r2SCAN meta-GGA run on LaPt2ZnSi [#129] finished: nearest neighbours (Pt–Si) = 2.41 Å, nearest neighbours (Pt–Zn) = 2.63 Å, nearest neighbours (La–Pt) = 3.18 Å
r²SCAN+U run on Fe3CrV4O16 [#5] (remark: the magnetic order is undecided) finished: largest atomic moment = 3.94 μB, magnetisation = 0.00 T, lead of parallel spins over the best other order = -14 meV per magnetic atom
r2SCAN meta-GGA run on Na2Cd2O3 [#14] finished: distance to the next valence band = 0.37 eV
r²SCAN+rVV10 run on Na3Ce3PaS8 [R-3m] finished: mean electron mass = 5.20 m_e
HSE06 hybrid DFT run on MoC [#63] finished: lowest optical phonon at the zone centre (negative if imaginary) = 134.4 cm⁻¹
r2SCAN meta-GGA run on Rb2CrPu3O12 [#12] finished: electron mass (at 8° from the normal to the bc plane) = 2.5 m_e, electron mass (along b) = 3.4 m_e, electron mass (at 8° from c) = 5.8 m_e
r²SCAN+rVV10 run on Tl (10-10) deposited on AuSn (10-10) finished: work of separation = 1.17 J/m², shortest distance across = 3.04 Å, contact potential = -0.778 eV
r2SCAN meta-GGA run on K3LuV2O8 [#11] finished: mean Bader charge (K) = 0.86 e, mean Bader charge (Lu) = 2.27 e, mean Bader charge (V) = 2.24 e, mean Bader charge (O) = -1.17 e
DFT (PBEsol) run on Cd4ZnS4Se [#160], +2.4% biaxial strain in the (0001) plane finished: lowest optical phonon at the zone centre (negative if imaginary) = 29.75 cm⁻¹
r²SCAN+D3(BJ) run on HfZrVS6 [#8], freestanding sheet, 1 layer finished: largest spin moment on one atom = 1.075 μB
r²SCAN + SOC run on Na6VI8 [#225] finished: magnetic anisotropy constant = -0.0032 MJ/m³, magnetic anisotropy energy = -0.010 meV per magnetic atom
r²SCAN+rVV10 run on BaPd2Al3 [#191], Ag-on-Pd substitution (Ag_Pd), 1 in 12 finished: density of states within about 0.4 eV of the Fermi level = 0.567 states/eV per atom
r²SCAN+rVV10 run on CsTl2VBr8 [P2/m] finished: volume = 32.6 Å³/atom
r2SCAN meta-GGA run on KPbVO5 [#15] finished: energy above hull = 22 meV/atom, cohesive energy = 4.75 eV/atom, density = 5.16 g/cm³, formation energy with spin-orbit coupling = -1.904 eV/atom
r2SCAN meta-GGA run on Co [#63], spins ferromagnetic finished: net moment = 1.80 μB/atom; vs expt.: Co (P63/mmc): saturation moment per atom 1.72 μB (single crystal, Magnetization curves down to 2.4 K)
r2SCAN meta-GGA run on MgCu5Au6 [#71] finished: field gradient Vzz (Mg) = -0.13 ×10²¹ V/m², quadrupole coupling size (Mg) = 0.647 MHz, highest NQR line (Mg) = 0.194 MHz
r²SCAN+rVV10 run on C20H12N2O8 [#2] finished: electron density of states mass = 5.4 m_e, effective density of conduction states at 300 K = 3.2e+20 per cm³, distance to the next conduction band = 1.45 eV, hole mass = 16 m_e, hole density of states mass = 15 m_e, effective density of valence states at 300 K = 1.4e+21 per cm³
vdW-DF3-opt2 run on rocksalt HfN finished: volume = 11.6 Å³/atom; vs expt.: volume 11.53 Å³/atom (diffraction)
r²SCAN+rVV10 with HSE06 band edges run on WB2 (0001) contact to Sr3Sn2O7 (001) (remark: this method failed a lab check: a barrier's change between two metals on one substrate) finished: electron barrier = 0.347 eV, hole barrier = 3.78 eV
r²SCAN+rVV10 run on a-La0.59Hf0.29Al0.12O1.65 (remark: a learned potential made the glass) finished: harmonic heat capacity (500 K) = 0.369 J/(g K), harmonic heat capacity (600 K) = 0.379 J/(g K)
r2SCAN meta-GGA run on α-GdB3O6, at 600 K finished: median speed (heat carriers along the worst direction) = 2.4 km/s, median lifetime (heat carriers along the worst direction) = 1.6 ps
r²SCAN+U run on CuGeO3 [P21/c] finished: net moment = 0.00 μB/atom
r²SCAN+rVV10 run on K2SnTe5 [#140] finished: energy of formation = -0.65 eV/atom
r2SCAN meta-GGA run on NdP5 [#11] finished: mean electron mass = 0.50 m_e
r2SCAN meta-GGA run on CuCo(PO4)2 [P21/m], (001) surface, ending in O over P, from the bulk band edges (remark: The electron affinity lies outside the usual range, so it may be wrong) finished: surface ionization energy = 9.23 eV
r²SCAN+rVV10 run on Rb2BaMgBi2 [#26] finished: electrons per atom (filled shells, Rb 4p) = 6.0, band centre from the valence band top (filled shells, Rb 4p) = -12.41 eV, electrons per atom (filled shells, Ba 5p) = 6.0, band centre from the valence band top (filled shells, Ba 5p) = -13.46 eV, electrons per atom (filled shells, Bi 6s) = 1.8, band centre from the valence band top (filled shells, Bi 6s) = -9.65 eV
r2SCAN meta-GGA run on ScTiNb [P4/nmm] finished: nearest neighbours (Ti–Nb) = 2.82 Å, nearest neighbours (Sc–Ti) = 3.04 Å
r2SCAN meta-GGA run on Ge2Si [#164] finished: energy of formation = 0.01 eV/atom
r2SCAN meta-GGA run on Rb3NaPb2F9 [#164] finished: calculated band gap with spin-orbit coupling = 0.00 eV
r2SCAN meta-GGA run on Cr2Ni3Rh4 [#12] finished: elastic constant (C46) = 0.3 GPa
r2SCAN meta-GGA run on HfVSn4 [#140] finished: energy of formation = -0.08 eV/atom
rev-vdW-DF2 run on CuGaO2 [#122] finished: density of states within about 0.2 eV of the Fermi level = 0.560 states/eV per atom